According to HSE06, La2YRuO6 [No. 14] has a calculated band gap of 2.06 eV. At the r2SCAN level, V2Cr3Ge [No. 194] shows a calculated band gap of 0.00 eV. At the r2SCAN+U level, FrNiAlF6 [Imma] shows a calculated band gap of 5.17 eV. According to LDA, Cs3Au2I [No. 71] has a calculated band gap of 2.45 eV. At the HSE06 level, delafossite CuGaO2 [R-3m] shows a calculated band gap of 2.47 eV. Measurements on CuGaO2 (R-3m) find a band gap of 2.55 eV (powder, optical absorption). At the HSE06+D3 level, a sheet of VTe2H [R3m] (1 layer) shows a calculated band gap of 1.51 eV. At the HSE06+D3(BJ) level, chromium pentafluoride [No. 12] shows a calculated band gap of 2.92 eV. At the HSE06 level, C8H12ClNO6 [P-1] shows a calculated band gap of 5.03 eV. According to HSE06, Au2AgAl [No. 12] (in the unit cell of Au2AgZn) has a calculated band gap of 0.00 eV. According to optB86b-vdW, CdI2-type cobalt(II) bromide has a calculated band gap of 0.20 eV. As measured, CoBr2 (P-3m1) has a band gap of 3.0 eV (film, 1 layer, scanning tunnelling spectroscopy). At the r2SCAN level, Nd(OH)Se [P21/m] (remark: 4f levels left out) shows a calculated band gap of 2.50 eV. At the HSE06 level, molybdenum diphosphide [No. 36] (biaxially strained by +0.8% in the (001) plane) shows a calculated band gap of 0.00 eV. In the lab, unstrained MoP2 (orthorhombic Cmc21) shows a band gap of 0 eV (metallic, no gap). At the HSE06 level, CaAg2TeSe4 [No. 74] shows a calculated band gap of 0.00 eV. At the HSE06 level, KAl7Si2F30 [No. 148] shows a calculated band gap of 9.43 eV. At the HSE06 level, Ta3Mo4 [No. 166] shows a calculated band gap of 0.00 eV. At the r2SCAN level, HgSnSTe [P4/mmm] (at 2 GPa) shows a calculated band gap of 0.00 eV.